[GGA-PBEsol] HfIr (Pmma): atomic volume = 17.1 A^3/atom
[GGA-PBEsol] PtAg3Cu4 (Pmm2), +1.5% biaxial strain in the (100) plane: atomic volume = 14.0 A^3/atom
[rVV10] C8H8N2O2 (C2/c): atomic volume = 9.0 A^3/atom [observed: volume 9.64 Å³/atom (173 K, diffraction)]
[PET-OMat-S (machine-learned potential)] NiAl5 (P-3m1): atomic volume = 15.1 A^3/atom
[PET-OMat-S (machine-learned potential)] Ca4Pd4AlCd (Pmmm): atomic volume = 22.8 A^3/atom
[vdW-DF-C09] TiCo2Al5 (I4/mmm): atomic volume = 13.7 A^3/atom
[LDA] CuAlF4 (P-43m), at 4 GPa: atomic volume = 12.2 A^3/atom
[r²SCAN+rVV10] SbTeSe3 (P2_1/m): atomic volume = 28.1 A^3/atom